DFT results

At the DFT-HSE06 level, SnAgY2 [P4/mmm] shows a volume of 25 Å³/atom.

According to r2SCAN+rVV10, Sn4SF6 [Cmc21] has a volume of 20 Å³/atom.

According to DFT-r2SCAN, Ga9Ag2Y3 [Immm] has a volume of 19 Å³/atom.

At the DFT-PBEsol level, Rh4FeSi2 [R-3m] shows a volume of 13 Å³/atom.

According to r2SCAN+rVV10, SrAs [P-6m2] has a volume of 31 Å³/atom.

According to DFT-r2SCAN, Sn3Cu2 [P63/mmc] has a volume of 21 Å³/atom.

At the DFT-PBEsol level, AuV5 [Cmmm] shows a volume of 14 Å³/atom.

At the r2SCAN+rVV10 level, a random alloy of Hg0.257Cd0.743Te [F-43m] shows a volume of 35 Å³/atom.

According to DFT-r2SCAN, GaNbScC [P-6m2] has a volume of 15 Å³/atom.

According to DFT-r2SCAN, Cu2ZnSnSeS3 [Cm] has a volume of 21 Å³/atom.

At the r2SCAN+rVV10 level, Ca3RbCs4Br12 [Im-3m] shows a volume of 39 Å³/atom.

At the DFT-r2SCAN level, SnAu2 [Pnma] shows a volume of 21 Å³/atom.

In experiments on unstrained SnZnCu2S4 (I-4), the volume is 20.02 Å³/atom (293 K, diffraction). At the DFT-PBEsol level, PMCA SnZnCu2S4 (-3.6% equibiaxial strain in (001)) shows a volume of 19 Å³/atom.

According to r2SCAN+rVV10, VRuO5 [Pmm2] has a volume of 12 Å³/atom.

At the DFT-PBEsol level, YCoIn5 [P4/mmm] shows a volume of 21 Å³/atom.

At the DFT-r2SCAN level, Ba2IrPd3Sb4 [P-4m2] shows a volume of 24 Å³/atom.

At the r2SCAN+rVV10 level, Sb4Te2Se [P-3m1] shows a volume of 33 Å³/atom.

According to DFT-r2SCAN, Mo8Ta3 [C2/m] has a volume of 16 Å³/atom.

At the DFT-r2SCAN level, AlEu2NaP3 [C2/m] shows a volume of 23 Å³/atom.

At the r2SCAN+rVV10 level, AgSe2Br [P21/c] shows a volume of 26 Å³/atom.

At the SOGGA11 level, AlCuPtZr [F-43m] shows a volume of 16 Å³/atom.

According to r2SCAN+rVV10, Ni4CuSe5 [Cmc21] has a volume of 17 Å³/atom.

According to DFT-r2SCAN, Zn4OTe3 [P-43m] has a volume of 23 Å³/atom.

According to DFT-r2SCAN, Pt6Pd2LaCaB2 [P6/mmm] has a volume of 17 Å³/atom.

According to r2SCAN+rVV10, Rb2LaYS4 [P2/m] has a volume of 29 Å³/atom.

At the DFT-r2SCAN level, Ga2Zn2ScTh [P-3m1] shows a volume of 19 Å³/atom.

Experiment gives RhV (P4/mmm) a volume of 13.58 Å³/atom (diffraction). According to r2SCAN+SOC, L10 RhV has a volume of 13 Å³/atom.

At the DFT-HSE06 level, In2CuAgSe2S2 [P1] shows a volume of 25 Å³/atom.

At the PET-OMat-S (machine-learned potential) level, stannite-type SnHgCu2Te4 shows a volume of 31 Å³/atom.

At the DFT-r2SCAN level, Pt9PdFe2 [P4/mmm] shows a volume of 15 Å³/atom.

Experimentally, FeBaSi4O10 (P21212) has a volume of 13.62 Å³/atom (diffraction). At the r2SCAN+U level, gillespite II (FeBaSi4O10) shows a volume of 14 Å³/atom.

At the DFT-r2SCAN level, InNi2As [Pbcm] shows a volume of 15 Å³/atom.